crystal, space group, system, experiment, theory, remark, result
SrZr(PO4)2, P-1, Sr(i) center, -, r2SCAN with HSE06 band edges, further charges may be stable, zero-phonon energy for hole capture at a centre of charge +1 4.88 eV; Franck–Condon shift for hole capture at charge +1 1.15 eV; avg. phonon energy (h⁺ capture at q = +1) 74 meV; classical hole capture barrier (q = +1) 3.03 eV; emission peak energy for radiative hole capture in charge state +1 3.73 eV; luminescence band width at room temperature for capture of a hole by the defect with charge +1 0.73 eV
WTiSi2, P4mm, -, -, GGA-PBEsol, -, enthalpy of formation -0.44 eV/atom
wurtzite GaN, -, (Ge(Ga)–F(N)) defect complex, -, HSE, -, pair binding energy (isolated defects minus complex) for F(N)^{2+} + Ge(Ga)^{1+} -> (F(N)–Ge(Ga))^{3+} -1.49 eV; pair binding energy (isolated defects minus complex) for F(N)^{0} + Ge(Ga)^{1+} -> (F(N)–Ge(Ga))^{1+} 0.96 eV
Ta2TiVC3, Cm, -, -, r²SCAN, -, density of electronic states g(E) within roughly 0.2 eV on either side of the Fermi level 0.429 states/eV per atom
zinc-blende InP, -, (V(In)–P(In)) defect complex, -, HSE, P_In–v_In(+1) can rearrange into a lower defect; P_In–v_In can rearrange into a lower defect; v_In can rearrange into a lower defect, pair binding energy (isolated defects minus complex) for P(In)^{2+} + V(In)^{1-} -> (P(In)–V(In))^{1+} 1.09 eV
WCr2B4, Immm, -, -, r²SCAN, -, CIELAB lightness L* 80; redness (a*) 1; b* coordinate in CIELAB colour space 7; chroma C* 7
RhAg2Ga8, C2/m, -, -, r²SCAN, -, volume-specific absorption cross-section σ_abs/V of a small sphere in H₂O (400–700 nm) 9.7 μm²/μm³; volume-specific absorption cross-section σ_abs/V of a small sphere in H₂O (700–1350 nm) 3.0 μm²/μm³
MoRu3, I4/mmm, -, -, GGA-PBEsol, -, in-plane ρ0 × λ (⊥ c) 5.976 10⁻¹⁶ Ω m²; ρ0 × λ (∥ c) 5.603 10⁻¹⁶ Ω m²
SrScGaSiO6, P21/c, -, -, HSE, -, theoretical band gap 6.27 eV
Au3InTiTe4, P-43m, -, -, r2SCAN+rVV10, -, volume 30.9 A^3/atom
NaSr2PuO6, P21/c, -, -, r²SCAN, -, local magnetic moment on Pu 1.15 Bohr magnetons
C8H26Al2N4, P-1, at 4.5 GPa, -, r2SCAN+D3(BJ), -, theoretical lowest direct bandgap 4.397 eV
ScHfZnGa, P4mm, -, -, r²SCAN, -, zz component of the Sc electric-field-gradient tensor in its principal axis system -0.87 ×10²¹ V/m²; Sc-site field-gradient asymmetry parameter 0.00; Sc quadrupolar coupling magnitude 4.60 MHz; highest Sc NQR frequency 0.986 MHz; zz component of the Hf electric-field-gradient tensor in its principal axis system 4.37 ×10²¹ V/m²; Hf-site field-gradient asymmetry parameter 0.00
Y6Al3S14, P3, -, -, r²SCAN, -, electronic density of states at the Fermi level N(EF) 0.29 per eV per atom
YSc2MgIn4, R-3m, -, -, r²SCAN, -, unscreened Drude plasma frequency ħω_p 3.94 eV; minimum Drude plasma frequency over polarization directions 3.86 eV; lowest volume plasmon energy Ep 12.37 eV; Q_LSP (−ε′/ε″) at 633 nm 0.14; αs (opaque sample) 38 %; visible transmittance T_vis at a film thickness of 10 nm 21 %
brannerite-type MgV2O6, -, -, -, r2SCAN+rVV10, -, elastic modulus c46 -24.7 GPa
NiTa2O6, P42/mnm, -, volume = 11.33 Å³/atom (diffraction), GGA-PBEsol, -, volume 11.2 A^3/atom
LaMg2Sb2, I4/mmm, -, -, r2SCAN+rVV10, -, mean La Bader volume 26.6 Å3; mean Mg Bader volume 7.2 Å3; mean Sb Bader volume 46.4 Å3
NaTe3, P-3c1, -, -, HSE, -, theoretical band gap 0.95 eV
Sr2GeO4, Pna21, Ge(i) center, -, r2SCAN with HSE06 band edges, further charges may be stable, (4+/2+) charge transition level above the VBM 2.00 eV; (4+/2+) charge transition level below the CBM 3.47 eV; (2+/0) charge transition level above the VBM 3.33 eV; (2+/0) charge transition level below the CBM 2.14 eV
In2Te3, Imm2, at 600 K, -, r2SCAN+rVV10, -, lattice heat conductivity 0.75 W/m-K; kL (no isotope scattering) 0.76 W/m-K; lattice thermal conductivity κL for 100 nm grains 0.66 W/m-K; lattice contribution to the thermal diffusivity 0.66 mm²/s; volumetric specific heat at constant volume 1.14 MJ/(m³ K); Cv-weighted anharmonic phonon linewidth as % of frequency 5.2
MnNi6Ga, P4/mmm, "-2.4% uniaxial strain along [001], other dimensions held", -, rMS-RPBEl, -, density of electronic states g(E) within roughly 0.2 eV on either side of the Fermi level 0.593 states/eV per atom; spin polarization near the Fermi level -21.47 %; max. atomic spin moment ms 3.345 Bohr magnetons
Ba4CaCu2Fe4F28, C2, -, -, HSE, -, maximum absolute site-projected moment within Fe spheres 4.08 Bohr magnetons; maximum absolute site-projected moment within F spheres 0.14 Bohr magnetons
BaPt4Ga4, P42/nmc, -, -, r²SCAN, -, barium 5d density of states at the Fermi energy per eV per barium atom 0.25; platinum 5d density of states at the Fermi energy per eV per platinum atom 0.23; gallium 4s density of states at the Fermi energy per eV per gallium atom 0.066; gallium 4p density of states at the Fermi energy per eV per gallium atom 0.36
Tl3Bi2ScTe6, C2/m, -, -, r2SCAN shifted to the HSE06 gap + SOC, -, refractive index n (λ → ∞) 4.61; optical dielectric constant 21.2; index of refraction at 589 nm 4.39; long-wavelength birefringence 0.055; 589 nm birefringence 0.494; lowest photon energy with direct absorption coefficient α_dir ≥ 1 μm⁻¹ 0.66 eV
matlockite-type NdOCl, -, Nd(i) center, -, HSE, 4f levels left out, (0/1-) charge transition level above the VBM 5.10 eV; (0/1-) charge transition level below the CBM 0.96 eV; (1-/2-) charge transition level above the VBM 5.72 eV; (1-/2-) charge transition level below the CBM 0.35 eV
orthorhombic SiSe2, Ibam, electron carriers, -, HSE06 + SOC, -, maximum power factor divided by relaxation time at room temperature 3.9 ×10¹⁰ W/(m K² s); maximum power factor divided by relaxation time at 600 K 11 ×10¹⁰ W/(m K² s); maximum power factor divided by relaxation time at 900 K 23 ×10¹⁰ W/(m K² s)
MoTeS, R3m, at 600 K, -, r2SCAN+rVV10, -, intragranular κ_lat along the a axis (grain size 100 nm) 13 W/m-K; lattice thermal conductivity along the b axis within a single 100 nm grain 13 W/m-K; lattice thermal conductivity along the c axis within a single 100 nm grain 0.73 W/m-K
HfZrPdAg, P4mm, -, -, r²SCAN, -, average QTAIM charge of Hf 1.02 e; average QTAIM charge of Zr 0.82 e; average QTAIM charge of Pd -1.05 e; average QTAIM charge of Ag -0.66 e
Ho2Au2In, P4/mbm, -, -, r²SCAN, -, ε1 at 633 nm -9.3; ε2 at 633 nm 15
La2Ru2Ga3, P-1, -, -, r²SCAN, -, enthalpy of formation -0.57 eV/atom
CaZrZn, I4/mmm, -, -, r²SCAN, -, hyperbolic bandwidth 0.00 eV; mean imaginary part of the interband dielectric function from 800 to 2500 nm 31